Calculated properties

rhombohedral Zr₆MoIn (No. 148) | DFT (r2SCAN) | cell volume per atom: 22.0 Å^3/atom
monoclinic BiMnO₄ (No. 13) | r2SCAN+U | cell volume per atom: 12.8 Å^3/atom
hexagonal ScLuZr₆ (No. 187) | DFT (PBEsol) | cell volume per atom: 23.0 Å^3/atom
monoclinic ZnVF₅ (No. 15) | r2SCAN+U | cell volume per atom: 12.5 Å^3/atom
monoclinic BiInO₃ (No. 8) | MACE-MPA-0 (machine-learned potential) | cell volume per atom: 17.1 Å^3/atom; vs experimental value: BiInO3 (Pna21): volume 13.99 Å³/atom (diffraction)
Mo (Im-3m), -1.2% uniaxial strain along [001] | DFT (PBEsol) | cell volume per atom: 15.2 Å^3/atom; vs experimental value: unstrained Mo (Im-3m): volume 15.58 Å³/atom (diffraction)
Ta2AgGa5 (P4/mmm) | BEEF-vdW | cell volume per atom: 16.8 Å^3/atom
orthorhombic LuSi (No. 63) | DFT (PBE) | cell volume per atom: 20.1 Å^3/atom
rhombohedral GaBiSbInO₆ (No. 146), external pressure of 2 GPa | DFT (r2SCAN) | cell volume per atom: 13.3 Å^3/atom
monoclinic BiBr₂Cl (No. 12) | r2SCAN+rVV10 | cell volume per atom: 34.1 Å^3/atom
trigonal HfTaNbC₃ (No. 156) | DFT (PBEsol) | cell volume per atom: 11.4 Å^3/atom
tetragonal La₂Ni₃PtGa₄ (No. 115) | DFT (r2SCAN) | cell volume per atom: 17.9 Å^3/atom